Formula	Space group	System	experimental value	Functional	Remark	Result
cubic InRuCaBaO6	F-43m, cubic	-	-	DFT (PBEsol)	not the ground state; doubtful: the gap is so narrow that the bands may be inverted	mh* (harmonic average over directions) 1.783 m0
La6Co2Pt	P-31m	-	-	r²SCAN+rVV10	-	lanthanum electric field gradient (Vzz) -4.01 ×10²¹ V/m²; magnitude of the La quadrupole coupling constant 20.0 MHz; highest-frequency La NQR line 4.24 MHz; cobalt electric field gradient (Vzz) 0.08 ×10²¹ V/m²; Co-site field-gradient asymmetry parameter 0.00
cubic double perovskite WMgBa2O6	-	Nb replacing W	-	r²SCAN with HSE06 band edges	-	ε(0/−1) − Ev 0.97 eV; Ec − ε(0/−1) 3.35 eV
Pm-3m TmTl(100) on C2/c BiVO4(010)	-	-	-	r²SCAN+rVV10	-	shortest nearest-neighbor distance across the interface 2.12 angstrom; interface dipole Δ -1.51 eV
cubic Al18V2Mg3	Fd-3m, cubic	-	-	r2SCAN meta-GGA	-	bulk modulus B0 94 GPa
monoclinic Ag(C4H4N2)(NO2)	C2/c, monoclinic	-	-	r²SCAN+rVV10	-	rms vibrational amplitude of H in the a direction at 298 K 0.227 angstrom; rms displacement u_rms of H along [010] at T = 298 K 0.182 angstrom; 298 K rms displacement ⟨u_c²⟩^(1/2) of hydrogen atoms 0.254 angstrom
tetragonal MgAg2GeS4 (110) surface	I-4, tetragonal	-	-	r2SCAN meta-GGA	-	surface energy γ 0.62 J m⁻²
amorphous Al74Zr16Nb10 oxide	-	-	-	r²SCAN+rVV10	a learned potential made the glass	material density 3.890 g/cm3; Young's modulus 147.073 GPa; mean number of nearest neighbours around a cation 5.084; average bond length d_avg 1.901 angstrom; E_form -3.252 eV/atom
rhombohedral ZnSrO2	R-3m, rhombohedral	under an applied pressure of 12 GPa	ZnSrO2 (Pnma): band gap 3.95 eV (nanostructure, optical absorption edge)	HSE06 hybrid DFT	-	computed lowest direct bandgap 4.814 eV
rhombohedral In2AuTe	R-3m, rhombohedral	-	-	r²SCAN+rVV10	-	R(450 nm) 66 %; R(550 nm) 65 %; R(633 nm) 67 %; R(650 nm) 69 %
trigonal HgCuKF6	P312, trigonal	-	-	r2SCAN meta-GGA	-	distance between the nearest copper and fluorine atoms 1.89 angstrom; distance between the nearest mercury and fluorine atoms 2.30 angstrom; distance between the nearest potassium and fluorine atoms 2.67 angstrom
tetragonal Co4TiGe3	I4/mmm, tetragonal	-	-	optB88-vdW	-	computed VBM–CBM gap 0.00 eV
tetragonal AgPtSr2N	P4/mmm, tetragonal	-	-	r2SCAN meta-GGA	-	Fermi-level DOS projected onto Sr 4d orbitals (per eV per Sr atom) 0.35; Fermi-level DOS projected onto Pt 5d orbitals (per eV per Pt atom) 0.29; Fermi-level DOS projected onto Ag 4d orbitals (per eV per Ag atom) 0.014; Fermi-level DOS projected onto N 2p orbitals (per eV per N atom) 0.26
monoclinic SiTeS4	P2/m, monoclinic	-	-	rev-vdW-DF2	without LO-TO splitting	maximum zone-center phonon frequency (no LO-TO splitting) 421 cm-1
tetragonal LuOI	P4/nmm, tetragonal	same cell size and shape as LaOI	-	DD-r²SCANH	-	computed lowest direct bandgap 4.883 eV
rhombohedral Ga4CdSb4S	R3m, rhombohedral	neutral S vacancy	-	r²SCAN+rVV10	-	net magnetic moment of the vacancy supercell relative to the pristine supercell 0.00 μB
monoclinic LiRbGeBr4	P2_1/m, monoclinic	-	-	r²SCAN+SOC	-	band gap Eg including spin-orbit coupling (r2SCAN) 2.98 eV
monoclinic IrAgI4	C2/m, monoclinic	-	-	r²SCAN+rVV10	-	hole effective mass along [010] 0.37 m0; hole effective mass at 15° from the c* axis 0.99 m0; hole band mass in a direction inclined at 15° to [100] 1.9 m0
YMg2Pd9	P4/mmm	-	-	r2SCAN meta-GGA	-	yttrium electric field gradient (Vzz) -0.84 ×10²¹ V/m²; Y-site field-gradient asymmetry parameter 0.00; magnesium electric field gradient (Vzz) -0.09 ×10²¹ V/m²; Mg-site field-gradient asymmetry parameter 0.00; magnitude of the Mg quadrupole coupling constant 0.423 MHz; highest-frequency Mg NQR line 0.127 MHz
triclinic GaAlZn2Ag2S6	P1, triclinic	-	-	PET-OMAD-S+D3(BJ) (machine-learned potential)	without LO-TO splitting	maximum zone-center phonon frequency (no LO-TO splitting) 481 cm-1
trigonal NiPb2F6	P-3m1, trigonal	-	-	r²SCAN+U+rVV10	-	D_calc 8.39 g/cm3; energy relative to competing phases 42 meV atom⁻¹
orthorhombic NbYB4	Immm, orthorhombic	-	-	r2SCAN meta-GGA	-	average volume per atom 10.4 Å^3/atom
C26H34N2O4	P-1	-	-	r²SCAN+rVV10	-	carbon 2p occupation number per atom 2.8; centre of gravity of the occupied C 2p states with respect to the top of the valence band -5.65 eV; hydrogen 1s occupation number per atom 0.7; centre of gravity of the occupied H 1s states with respect to the top of the valence band -5.75 eV; oxygen 2p occupation number per atom 4.4; centre of gravity of the occupied O 2p states with respect to the top of the valence band -4.28 eV
orthorhombic MoW2O7	Cmmm, orthorhombic	-	-	r²SCAN+U+rVV10	-	average volume per atom 12.7 Å^3/atom
P-4m2 Ga2AsP(100) [zincblende (110)] on Pm-3m ScF3(110)	-	-	-	r²SCAN+rVV10	-	interfacial work of separation 0.95 J m⁻²; shortest nearest-neighbor distance across the interface 1.99 angstrom; interface dipole Δ -1.35 eV
orthorhombic IrCa2O5	Pnma, orthorhombic	-	-	r2SCAN meta-GGA	-	net magnetic moment μ 0.00 Bohr magnetons per atom
GaTeSiAs	-	free-standing 2D crystal, bilayer, 180° twist, Te on top of As	-	PBEsol+D3(BJ)	-	computed VBM–CBM gap 0.66 eV
monoclinic Zn3NaKO4	Cm, monoclinic	-	-	r2SCAN meta-GGA	-	a 11.83 angstrom; b-axis length 3.370 angstrom; lattice constant c 8.359 angstrom; D_calc 4.429 g/cm3; average nearest-neighbor distance 2.052 angstrom; conventional-cell β 133.5 deg
triclinic C12H24CoN18O10	P-1, triclinic	-	-	r²SCAN+rVV10	-	computed direct band gap 1.84 eV
C14 Zn2Ti	-	-	-	r2SCAN meta-GGA	-	bulk modulus B0 118 GPa
tetragonal MgBa2F6	I4/mmm, tetragonal	-	-	r2SCAN meta-GGA	-	enthalpy of formation -4.07 eV/atom
tetragonal CdTlKF4	I4mm, tetragonal	-	-	r2SCAN meta-GGA	-	potassium electric field gradient (Vzz) -1.54 ×10²¹ V/m²; K-site field-gradient asymmetry parameter 0.00; magnitude of the K quadrupole coupling constant 2.24 MHz; highest-frequency K NQR line 1.12 MHz; thallium electric field gradient (Vzz) -15.7 ×10²¹ V/m²; Tl-site field-gradient asymmetry parameter 0.00